Calculated properties

Rb2In2(Te4O10)(TeO3)2 [P-1] (on the r2SCAN structure) was studied in LAK, where its theoretical minimum direct band gap equals 3.73 eV. C12H18O4 [Cc] was studied in HSE, where its theoretical minimum direct band gap equals 4.73 eV and its theoretical fundamental gap including spin–orbit effects equals 4.73 eV. Within HSE, Li2ZrSn3S6 [C2/m, no. 12] is found to have a theoretical minimum direct band gap of 1.58 eV, a theoretical fundamental gap including spin–orbit effects of 1.26 eV and a theoretical minimum direct band gap with spin-orbit coupling of 1.56 eV. ilmenite-type NaNbO3 was studied in HSE, where its theoretical minimum direct band gap equals 5.66 eV. Experiment gives NaNbO3 (Pbcm) a smallest direct gap of 4.45 eV (295 K, spectroscopic ellipsometry). Within HSE, KCaAsCl6 [P312, no. 149] is found to have a theoretical minimum direct band gap of 4.50 eV, a theoretical fundamental gap including spin–orbit effects of 4.37 eV and a theoretical minimum direct band gap with spin-orbit coupling of 4.39 eV. AgB3O5 [Pna21, no. 33] was studied in HSE, where its theoretical minimum direct band gap equals 4.52 eV and its theoretical fundamental gap including spin–orbit effects equals 4.48 eV. Ca5(BO3)3Cl [C2221] was studied in PBE0, where its theoretical minimum direct band gap equals 6.82 eV, its ρ_calc equals 2.98 g cm⁻³ and its decomposition energy ΔEd (compound minus competing phases) equals 31 meV/atom. LaSF [Pnma, no. 62] was studied in HSE, where its theoretical minimum direct band gap equals 4.07 eV and its theoretical fundamental gap including spin–orbit effects equals 4.07 eV. Experimentally, LaSF (P4/nmm) has a band gap of 2.8 eV (optical absorption edge) and a band gap of 2.71 eV (powder, diffuse reflectance). Within HSE, GaSiAsSe [R3m, no. 160] is found to have a theoretical minimum direct band gap of 1.87 eV. Within HSE, Ca3RhN3 [P63/m, no. 176] is found to have a theoretical minimum direct band gap of 0.59 eV, a theoretical fundamental gap including spin–orbit effects of 0.58 eV and a theoretical minimum direct band gap with spin-orbit coupling of 0.61 eV. Sr2TiSiO6 [P212121, no. 19] was studied in r²SCAN+rVV10, where its theoretical minimum direct band gap equals 3.54 eV. Within r²SCAN+rVV10, Cs3LaEr2Se6 [C2/m, no. 12] (remark: 4f levels left out) is found to have a theoretical minimum direct band gap of 2.57 eV.